When Ba2GaTaO6 [Fm-3m] is calculated with PBEsol, the calculated minimum direct energy gap is 3.989 eV.

When TiCr2Co9 [R3m] is calculated with r²SCAN + SOC, the spin magnetization is 0.44 T.

When the (110) facet of In2GaAlS6 [C2/c] (8.3 Å slab) is calculated with HSE06, the conduction band minimum below the vacuum level is 4.06 eV.

We ran r2SCAN on Ag8Au2Ga [C2/m] and found that its ε′(633 nm) is -18 and its imaginary permittivity ε″ at 633 nm is 4.9.

We ran r²SCAN+rVV10 on C7H9AgF4O4S2 [P-1] and found that its elastic stiffness C45 is 0.3 GPa, its elastic stiffness C46 is -2.4 GPa and its elastic stiffness C56 is -0.8 GPa.

When Rh4PdGa3 [P4/mmm] is calculated with r2SCAN, the σ_abs/V for a small spherical nanoparticle in water at λ = 400–700 nm is 15 μm²/μm³ and the σ_abs/V for a small spherical nanoparticle in water at λ = 700–1350 nm is 4.5 μm²/μm³.

When Cs3Ta2BiO9 [P-3m1] is calculated with PBEsol, the K0 is 147 GPa.

When Mo(110) on Si-ended Ti3SiC2(0001) (312 MAX structure) is calculated with r²SCAN+rVV10, the interfacial cleavage energy is 4.85 J/m², the work of adhesion (limited to the metal's work of cohesion) is 4.85 J/m², the equilibrium contact angle is 64 deg and the equilibrium interface separation deq is 2.01 Å.

We ran r2SCAN on ScNbCo [C2/m] and found that its perceptual lightness L* is 79, its CIE 1976 a* coordinate is 1, its b* is -1 and its CIELAB chroma C* is 1.

We ran r2SCAN on Ti4W2C3As3 [C2/c] and found that its Vzz at the W nucleus is 5.90 ×10²¹ V/m² and its asymmetry parameter of the electric field gradient at W is 0.43.

We ran r²SCAN with HSE06 band edges on V_F in lanthanum fluoride selenide [P6_3/mmc] (in the growth limit that most favours this defect) and found that its E_form (EF at midgap) is -0.92 eV.

We ran r2SCAN on the (210) surface of BaBiO3 [Pm-3m] (ending in half a plane of BiO2 over BaO) and found that its outward shift δz of outer O atoms with respect to mid-slab is -0.43 Å and its outward shift δz of outer Bi atoms with respect to mid-slab is -0.10 Å.

When Bi2MgSnO6 [P2_1/c] is calculated with r2SCAN, the B/G is 2.11, the longitudinal wave velocity is 5.28 km/s, the sound velocity vT (shear mode) is 2.84 km/s, the mean acoustic wave velocity is 3.17 km/s, the Debye characteristic temperature is 404 K and the κL,min is 1.1 W/(m K).

When Ni2CuAl [P4/mmm] is calculated with r2SCAN, the basal-plane ρλ is 23.61 10⁻¹⁶ Ω m² and the bulk resistivity × MFP, c direction is 12.70 10⁻¹⁶ Ω m².

When N on O's site in Mg3TeO6 [R3] (site 9b at 0.04 0.7 0.77, in the growth that favours it most) is calculated with r²SCAN with HSE06 band edges, the charge-state +1 formation energy (EF at the VB maximum) is 2.76 eV, the charge-state 0 formation energy (EF at the VB maximum) is 4.14 eV and the charge-state -1 formation energy (EF at the VB maximum) is 7.18 eV.

When Pb4Cd2S3Se3 [C2/m] is calculated with PET-OMat-S (machine-learned potential), the lowest q = 0 optical phonon frequency ν_opt (minus sign if imaginary) is -47.72 cm⁻¹.

When SrNb8O14 [Pbam] is calculated with r2SCAN, the Vzz at the Sr nucleus is -4.51 ×10²¹ V/m², the asymmetry parameter of the electric field gradient at Sr is 0.28, the Sr quadrupolar coupling constant CQ (absolute value) is 33.3 MHz and the highest zero-field quadrupole resonance frequency of the Sr nuclei is 5.51 MHz.

When Mn_Pb in lead diselenide [I4/mcm] (1/8 substitution) is calculated with r²SCAN+SOC, the calculated energy gap between occupied and unoccupied states is 0.051 eV.

When F_Se in Ag2InGaSe4 [I-4] is calculated with HSE06 (remark: further charges may be stable), the transition level ε(-1/+1) measured from the VBM is 1.13 eV and the transition level ε(-1/+1) measured down from the CBM is 0.05 eV.

We ran r²SCAN+rVV10 on Tl2CdSe4 [I-4] and found that its valence-band separation Ev1 − Ev2 is 0.00 eV.

We ran MACE-MPA-0 (a learned potential that was trained on PBE), at its own relaxed structure and not DFT's on magnesium bromide [P-3m1] and found that its ΔEf is -1.50 eV atom⁻¹. When it is measured, the formation enthalpy is -524.2 kJ/mol (powder, 298 K, solution calorimetry).

We ran r2SCAN on Ca2ZnRuO6 [C2/m] and found that its Curie temperature is 197 K, its molecular-field ordering temperature is 251 K, its paramagnetic Curie–Weiss temperature is 251 K and its magnon energy bandwidth is 93 meV.

We ran OFR2 on SrCa3Ga2 [P4mm] (remark: doubtful) and found that its average DOS within approximately ±0.2 eV of the Fermi level is 0.676 states/eV per atom.

When CrNiRhIr [Pmm2] is calculated with r2SCAN, the average Bader charge of Cr is 0.99 e, the average Bader charge of Ni is 0.18 e, the average Bader charge of Rh is -0.45 e and the average Bader charge of Ir is -0.71 e.